First-principles data

Pb4Eu3BiO14 (R-3m) / DFT-r2SCAN / distance to the convex hull 3 meV per atom / cohesive energy 4.53 eV per atom / crystal density 9.03 g/cm³ / formation energy E_f calculated with spin–orbit coupling (SOC) -1.748 eV per atom
Sn4GeSeTe4 (R3m) / DFT-HSE06 / calculated minimum direct energy gap 0.557 eV
Ba2Ta15O32 (R-3), at 600 K / DFT-r2SCAN / median MFP of heat-carrying phonons 12 nm / v_median of heat-carrying phonons 1.9 km/s / κ-weighted median phonon relaxation time 6.3 ps
BaCuBi (P63/mmc) / r2SCAN+rVV10 / average volume per atom 30.2 Å^3/atom; vs measured: volume 30.43 Å³/atom (diffraction)
BeAs2 (P21/c) / HSE06 + SOC / Seebeck coefficient at zero doping and T = 900 K 24 uV/K
ordered Sn0.25Ge0.75S2 (C2/m), on the lattice of SnPt3S8 / rVV10 / lowest ω_opt(Γ) (< 0 if imaginary) 44.91 cm⁻¹
ZrSiO4 (I41/amd), Si-site Al (AlSi) / DFT-HSE06 (remark: further charges may be stable) / emission FWHM at 300 K for electron capture in charge state 0 0.75 eV
SrLaAgS3 (Pnma) / r2SCAN+rVV10 / linear pressure coefficient of Eg -36.0 meV/GPa / calculated change in band gap per unit volumetric strain 1.82 eV / calculated aV (lowest direct gap) 1.82 eV / inverse volume compressibility 50.7 GPa